{"compound": "WC-type TaC", "method": "PBEsol", "density of states within about 0.2 eV of the Fermi level [states/eV per atom]": 0.809, "mean Fermi velocity [10⁵ m/s]": 3.757, "shear modulus (Hill average) [GPa]": 145.8, "Young's modulus (Hill average) [GPa]": 378.3, "elastic constant C11 [GPa]": 535.6, "elastic constant C12 [GPa]": 184.1, "experimental value": "TaC (Fm-3m): shear modulus = 216 GPa (room-temperature experiment of Brown et al. 1966), Young's modulus = 579 GPa"}
{"compound": "RuIr", "space_group": "P4/mmm", "system": "(110) slab, 5.7-Å-thick slab", "method": "PBEsol", "density of states within about 0.2 eV of the Fermi level [states/eV per atom]": 1.403}
{"compound": "RhIrAl2", "space_group": "P4/mmm", "method": "LDA", "density of states within about 0.2 eV of the Fermi level [states/eV per atom]": 0.278, "mean Fermi velocity [10⁵ m/s]": 4.629}
{"compound": "hcp Cd", "method": "LDA", "density of states within about 0.2 eV of the Fermi level [states/eV per atom]": 0.222, "mean Fermi velocity [10⁵ m/s]": 14.07, "Drude plasma energy (mean over directions) [eV]": 7.997, "Drude plasma energy (in the basal plane) [eV]": 7.785, "Drude plasma energy (along c) [eV]": 8.405, "resistivity times mean free path, ρλ (mean over directions) [10⁻¹⁶ Ω m²]": 12.11}